compound	symmetry	method	result	expt.
Sr₆PtAu₂	P2₁/c	DFT-r2SCAN	E_hull 17 meV/atom; crystal binding energy relative to isolated atoms 3.21 eV/atom; density of states at the Fermi energy 0.59 per eV per atom; unrenormalized Sommerfeld coefficient γ_0 12.60 mJ/(mol K²); theoretical density 5.44 g/cm^3; formation energy with SOC -0.605 eV/atom	-
CaTh₃N₄	Pm-3m	DFT-r2SCAN	E_hull 16 meV/atom; crystal binding energy relative to isolated atoms 6.55 eV/atom; density of states at the Fermi energy 0.24 per eV per atom; unrenormalized Sommerfeld coefficient γ_0 4.48 mJ/(mol K²); theoretical density 9.78 g/cm^3; formation energy with SOC -1.667 eV/atom	-
Sr₂YS₃	P-3m1	DFT-r2SCAN	E_hull 30 meV/atom; crystal binding energy relative to isolated atoms 5.13 eV/atom; density of states at the Fermi energy 0.23 per eV per atom; unrenormalized Sommerfeld coefficient γ_0 3.30 mJ/(mol K²); theoretical density 4.00 g/cm^3	-
Ni₅CuSb₂	I4/mmm	DFT-r2SCAN	E_hull 81 meV/atom; crystal binding energy relative to isolated atoms 4.08 eV/atom; density of states at the Fermi energy 0.76 per eV per atom; unrenormalized Sommerfeld coefficient γ_0 14.32 mJ/(mol K²); theoretical density 9.70 g/cm^3	-
Sr2FeMoO6	C2/m	r²SCAN+U	E_hull 6 meV/atom; density of states at the Fermi energy 0.10 per eV per atom; unrenormalized Sommerfeld coefficient γ_0 2.5 mJ/(mol K²); theoretical density 5.71 g/cm^3	Sr2FeMoO6 (I4/mmm): Sommerfeld coefficient 11.5 mJ/(mol K²) (roughly, from 0.45 to 3 K, from the heat capacity, on a polycrystal); Sr2FeMoO6 (double perovskite, P4/mmm): density 5714 kg/m³
Pt₆TlSn	P4/mmm	DFT-r2SCAN	E_hull 7 meV/atom; crystal binding energy relative to isolated atoms 5.17 eV/atom; density of states at the Fermi energy 0.53 per eV per atom; unrenormalized Sommerfeld coefficient γ_0 10.00 mJ/(mol K²); theoretical density 18.76 g/cm^3; formation energy with SOC -0.207 eV/atom	-
BaIrPd2In4	R-3m	DFT-r2SCAN	E_hull 54 meV/atom; crystal binding energy relative to isolated atoms 3.87 eV/atom; density of states at the Fermi energy 0.42 per eV per atom; unrenormalized Sommerfeld coefficient γ_0 7.84 mJ/(mol K²); theoretical density 8.92 g/cm^3; formation energy with SOC -0.492 eV/atom	-
HgInVI₆	P312	r²SCAN+U+rVV10	E_hull 103 meV/atom; density of states at the Fermi energy 0.43 per eV per atom; unrenormalized Sommerfeld coefficient γ_0 9.18 mJ/(mol K²); theoretical density 5.70 g/cm^3; formation energy with SOC -0.478 eV/atom	-
Ta₃Mo	Cmmm	DFT-r2SCAN	E_hull 30 meV/atom; crystal binding energy relative to isolated atoms 7.47 eV/atom; density of states at the Fermi energy 0.96 per eV per atom; unrenormalized Sommerfeld coefficient γ_0 9.08 mJ/(mol K²); theoretical density 15.28 g/cm^3; formation energy with SOC -0.099 eV/atom	-
ordered Hf₀.₅Zr₀.₅Zn₂	F-43m	DFT-r2SCAN	E_hull 2 meV/atom; crystal binding energy relative to isolated atoms 3.32 eV/atom; density of states at the Fermi energy 0.44 per eV per atom; unrenormalized Sommerfeld coefficient γ_0 3.12 mJ/(mol K²); theoretical density 8.99 g/cm^3; formation energy with SOC -0.329 eV/atom	-
Y6Si2Se3S	C2/m	DFT-r2SCAN	E_hull 18 meV/atom; crystal binding energy relative to isolated atoms 5.48 eV/atom; density of states at the Fermi energy 0.29 per eV per atom; unrenormalized Sommerfeld coefficient γ_0 8.2 mJ/(mol K²); theoretical density 4.93 g/cm^3	-
PdCuAu₂	Fm-3m	DFT-r2SCAN	E_hull 47 meV/atom; crystal binding energy relative to isolated atoms 3.78 eV/atom; density of states at the Fermi energy 0.29 per eV per atom; unrenormalized Sommerfeld coefficient γ_0 2.72 mJ/(mol K²); theoretical density 15.08 g/cm^3; formation energy with SOC -0.076 eV/atom	-